With HSE, we obtain for a substitutionally disordered alloy of B0.969Ga0.031N (F-43m) a theoretical band gap including spin-orbit coupling of 5.71 eV and a theoretical bandgap bowing coefficient b of 1.44 eV.
Calculations on PBr5 (P4/nmm) with r2SCAN+D3(BJ) yield a volume per atom of 31.8 Å³/atom. In experiments on PBr5 (Pbcm), the volume is 32.83 Å³/atom (diffraction).
With HSE, we obtain for ThPdPH (P-6m2) a theoretical band gap including spin-orbit coupling of 0.00 eV.
Calculations on B vacancy in Al3BC3 (P63cm) (site 4b at 1/3 2/3 0.26) with r2SCAN with HSE06 band edges (remark: further charges may be stable) yield a zero-phonon energy for hole capture at a centre of charge -1 of 1.34 eV, a relaxation energy for hole capture in charge state -1 of 0.54 eV, an avg. phonon energy (h⁺ capture at q = -1) of 66 meV, a lower bound to the Huang-Rhys S factor for hole capture at a centre in charge state -1 of 8.2, a classical barrier for nonradiative hole capture in charge state -1 of 0.29 eV and a vertical emission energy for radiative hole capture by the -1 state of 0.80 eV.
With r²SCAN, we obtain for NaCl-type CdS a dimensionless Fröhlich hole–LO-phonon coupling strength of 1.6 and a dimensionless Fröhlich coupling strength for conduction electrons of 0.92.
Calculations on Mg3Pt2Cu (Cmmm) with r²SCAN yield a zz component of the Cu electric-field-gradient tensor in its principal axis system of 3.29 ×10²¹ V/m², a Cu quadrupolar asymmetry parameter ηQ of 0.08, a magnitude of the Cu quadrupole coupling constant of 17.5 MHz and a highest Cu NQR frequency of 8.77 MHz.
With r²SCAN, we obtain for Hf2CSe MAX phase an electrical resistivity at 300 K of 15.7 micro-ohm cm.
With r2SCAN+rVV10 with HSE06 band edges, we obtain for YSe(100) (Fm-3m) on a Cu2S(101) (P4_32_12) substrate (remark: this method failed a lab check: a barrier's change between two metals on one substrate) an n-type Schottky barrier height of 0.136 eV and a p-type Schottky barrier height of 1.18 eV.
With revTPSS, we obtain for CrNi4 (I4/m) a volume per atom of 10.4 Å³/atom.
Calculations on EuSc(BO3)2 (R-3) with HSE yield a theoretical lowest direct bandgap of 3.03 eV.
Calculations on the (11-20) surface of LaCrO3 (R-3c) (ending in 2 O over O, from the bulk band edges) with HSE yield a surface electron affinity χ of 1.85 eV.
Calculations on NaNb6O15F (Amm2) with r²SCAN yield an energy offset between the first and second valence bands of 0.04 eV.
With r²SCAN, we obtain for LaAsTe3 (Pna2_1) a magnetic moment of 0.00 μB/atom.
With r²SCAN, we obtain for Pd6SiSb2 (P-62m) a K0 of 142 GPa.
Calculations on LaOSe (Cmce) with r²SCAN yield a specific heat at constant volume at 298 K of 0.290 J/(g K).
Calculations on Rb2Zn5Sb4 (Cmcm) with r2SCAN+rVV10 yield a magnetic moment of 0.00 μB/atom.